Computed values

Compound & Space group & System & lab value & Theory & Remark & Result \\
\hline
CrMnFe6 & R-3m & - & - & r²SCAN & - & width of the hyperbolic frequency range 0.00 eV; interband ε_2 averaged over 800–2500 nm 50 \\
C26H34N4 & P-1, No. 2 & - & - & r2SCAN+rVV10 & - & theoretical minimum direct energy gap 1.77 eV \\
hexagonal WC & P-6m2 & electrons & - & r2SCAN with spin–orbit coupling & The undoped crystal's own electrons and holes change the coefficient by 10 μV/K or more up to 10²¹ per cm³ at 300 K, up to 10²¹ at 600 K and up to 10²¹ at 900 K, and the second set's often at heavier doping and lower temperature too. Those values, of which some even have their sign reversed, hang on the overlap, and on giving electrons and holes the same relaxation time. r2SCAN can close a real gap. HSE06 gives these bands no gap & S at carrier concentration 1e+18 cm⁻³ and T = 600 K 22 uV/K; S at carrier concentration 1e+19 cm⁻³ and T = 600 K 22 uV/K; S at carrier concentration 1e+20 cm⁻³ and T = 600 K 21 uV/K; S at carrier concentration 1e+21 cm⁻³ and T = 600 K 15 uV/K \\
Ca2CuFeO3Se & P4/nmm, No. 129 & - & Ca2CuFeO3Se (P-42m): ordered moment 4.02 μB (for Fe, 8 K, neutron powder diffraction) & r²SCAN & - & maximum spin moment within an atomic sphere 3.60 μ_B \\
Fe7Ir(100) & I4/mmm, No. 139 & 8.0 Å slab & - & HSE & - & magnetic moment 2.69 μB per atom \\
W2AlC & P63/mmc & +3.38% shear strain between [11-20] and [0001] & - & r2SCAN+rVV10 & - & density of states within about 0.2 eV of the Fermi energy 0.598 states/eV per atom \\
Ag2MgSnS4 & P-42m, No. 111 & electrons & - & HSE06 with spin–orbit coupling & - & S at carrier concentration 1e+18 cm⁻³ and T = 900 K -498 uV/K; S at carrier concentration 1e+19 cm⁻³ and T = 900 K -306 uV/K; S at carrier concentration 1e+20 cm⁻³ and T = 900 K -149 uV/K \\
VSe5 & Cmcm, No. 63 & - & - & DFT-LDA & - & spin polarization near the Fermi level 52.11 %; maximum local spin moment 0.996 μ_B \\
Mg6LaTi & P4/mmm, No. 123 & - & - & r²SCAN & not the ground state & density of states within about 0.2 eV of the Fermi energy 0.463 states/eV per atom; spin polarization near the Fermi level 10.53 % \\
RaMgAsH & P3m1, No. 156 & - & - & r2SCAN+SOC & - & theoretical bandgap energy 2.25 eV \\
La2MgAl3 & P63/mmc & - & - & r²SCAN & - & width of the hyperbolic frequency range 0.00 eV; interband ε_2 averaged over 800–2500 nm 45 \\
PtIr2Cu3 & P-6m2, No. 187 & (0001) in-plane biaxial strain of +2.25% & - & r2SCAN+SOC & doubtful & E_strained − E_unstrained 19.53 meV per atom \\
BiMg2O2(PO4) & Pnma, No. 62 & T/K = 600 & - & r²SCAN & - & phonon frequency at 50% of cumulative κ_lat (grain size 100 nm) 77 cm^-1; phonon frequency at 90% of cumulative κ_lat (grain size 100 nm) 447 cm^-1 \\
BaAg2PuCl8 & P-1, No. 2 & - & - & HSE & - & theoretical bandgap energy 1.28 eV \\
SrPtGe3 & I4mm, No. 107 & - & - & r²SCAN & - & C11 135 GPa; C12 60.2 GPa; C13 67.7 GPa; C33 142 GPa; C44 42.7 GPa; C66 36.9 GPa \\
LaPdGa2Ge & Imm2 & - & - & r²SCAN & - & real part of the dielectric constant at a wavelength of 633 nm 4.0; imaginary part of the dielectric constant at a wavelength of 633 nm 22 \\
NaCaFeAmO6 & F-43m, No. 216 & - & - & r2SCAN+U & - & volume 12.8 Å³/atom \\
B2 PbSe & - & - & PbSe (Fm-3m): shear modulus 25.3 GPa (300 K, from measured sound speeds, ultrasonic pulse-echo), Young's modulus 65.2 GPa (300 K, from measured sound speeds, ultrasonic pulse-echo) & r2SCAN+rVV10 & - & shear modulus μ 17 GPa; Young modulus 46 GPa \\
Nb7Ni6 & R-3m & - & - & r²SCAN & - & principal component of the electric field gradient at the nickel site -0.70 ×10²¹ V/m²; (V_xx − V_yy)/V_zz at the Ni site 0.31; magnitude of e²qQ/h at the Ni site 2.74 MHz; Ni NQR frequency ν_NQR (highest line) 1.39 MHz \\
V6PtAs & Pm-3, No. 200 & - & - & r²SCAN & - & density of states at the Fermi energy 1.10 per eV per atom \\
Sb3Te2Se2 & C2/m, No. 12 & - & - & r2SCAN+rVV10 & - & average Bader volume of Sb 25.2 Å³; average Bader volume of Te 39.2 Å³; average Bader volume of Se 29.9 Å³ \\
ScTaS4 & P2/m, No. 10 & - & - & HSE06 with spin–orbit coupling & - & n_i at 600 K 1.2e+17 per cm³; n_i at 900 K 2.4e+18 per cm³ \\
PdAsO4 & Pnc2 & - & - & r²SCAN & - & Néel temperature 140 K; T_MFA 197 K; Θ_CW -90 K; bandwidth of the spin-wave dispersion 130 meV; spin-wave velocity along the fastest direction 59 km/s; velocity of the slowest spin waves 17 km/s \\
C6H14S2Te & P-1, No. 2 & - & - & r2SCAN+rVV10 shifted to the HSE06 gap & - & n (λ = 589 nm, E nearly ⊥ bc) 1.78; refractive index at 589 nm at 5° to the c axis 1.99; principal refractive index at 589 nm (6° from b) 2.17 \\